PET-OMAD-S+D3(BJ) (machine-learned potential) predicts that Ag2GaBTe3Se (P1, #1) has a volume of 24.4 Å³/atom.

r2SCAN predicts that Ce3AlS6 (Cmc2_1, #36) has a volume of 25.4 Å³/atom.

r2SCAN gives Fe4Pd5Au (P4/mmm, #123) a volume of 14.2 Å³/atom.

r2SCAN gives Mo5Cr4 (I4/mmm, #139) a volume of 14.5 Å³/atom.

EAM (force field) predicts that Pd5Cu3 (P4/mmm, #123) has a volume of 13.8 Å³/atom.

PBEsol predicts that zinc sulphide (ZnS) (P3m1, #156) (-1.6% biaxial strain in the (11-20) plane) has a volume of 18.9 Å³/atom. Experiment gives unstrained ZnS (10-layer polytype, P63mc) a volume of 19.76 Å³/atom (diffraction).

r2SCAN+rVV10 predicts that Ag3TcCl7 (Cm) has a volume of 23.1 Å³/atom.

r2SCAN gives Y5AgS8 (I-4, #82) a volume of 20.8 Å³/atom.

r2SCAN+D3(BJ) gives YLuH2ClI3 (P3m1, #156) (1 + 1 superlattice) a volume of 24.2 Å³/atom.

r2SCAN gives AuSb2P (Cm, #8) a volume of 23.1 Å³/atom.

r2SCAN gives SrPb3 (R-3m, #166) a volume of 37.2 Å³/atom. Measurements on SrPb3 (P4/mmm) find a volume of 30.84 Å³/atom (diffraction).

PBEsol predicts that NaLa3Zn4Sn4 (P-6m2, #187) has a volume of 24.0 Å³/atom.

N12 gives Na3Li2SbO5 (Cm, #8) a volume of 11.9 Å³/atom.

r2SCAN predicts that Pd4ZnAl3 (P4/mmm) has a volume of 14.1 Å³/atom.

vdW-DF3-opt2 predicts that HfMoSe4 (P-3m1, #164) has a volume of 22.1 Å³/atom.

r2SCAN predicts that RbKTeO4 (Ama2, #40) has a volume of 20.9 Å³/atom.